With HSE06, we obtain for monoclinic TmNdS3 (space group No. 11) (remark: 4f levels left out) a theoretical least direct gap of 1.39 eV.

With HSE06, we obtain for orthorhombic Cu2Na2F7 (space group No. 74) a theoretical least direct gap of 0.87 eV.

Calculations on monoclinic Tl6I3ClF2 (space group No. 12) with r2SCAN+rVV10 yield a theoretical least direct gap of 2.20 eV and a theoretical band gap with spin-orbit coupling of 1.48 eV.

Calculations on monoclinic In2MgSe2S2 (space group No. 10) with HSE06 yield a theoretical least direct gap of 0.12 eV.

Experimentally, YPdBi (F-43m) has a band gap of 0.1 eV (4.6 K, scanning tunnelling spectroscopy). With HSE06, we obtain for half-Heusler YPdBi (space group F-43m) a theoretical least direct gap of 0.32 eV, a theoretical band gap with spin-orbit coupling of 0.12 eV and a theoretical least direct gap with spin-orbit coupling of 0.18 eV.

With HSE06, we obtain for tetragonal FeCa2AsO6 (space group No. 99) a theoretical least direct gap of 4.03 eV.

Calculations on trigonal KGdSe2O8 (space group No. 164) with r2SCAN yield a theoretical least direct gap of 4.67 eV.

Calculations on BaErFe4O7 (space group C2) with HSE06 (remark: 4f levels left out) yield a theoretical least direct gap of 2.05 eV.

With HSE06, we obtain for monoclinic FeLiGe2O6 (space group No. 15) a theoretical least direct gap of 4.19 eV.

Calculations on tetragonal Cs2AmAs2O8 (space group No. 141) with HSE06 yield a theoretical least direct gap of 2.01 eV.

With r2SCAN, we obtain for rhombohedral FeBaLi3N3 (space group No. 148) a theoretical least direct gap of 1.25 eV.

With HSE06, we obtain for triclinic CoH10As4O16 (space group No. 2) a theoretical least direct gap of 4.25 eV.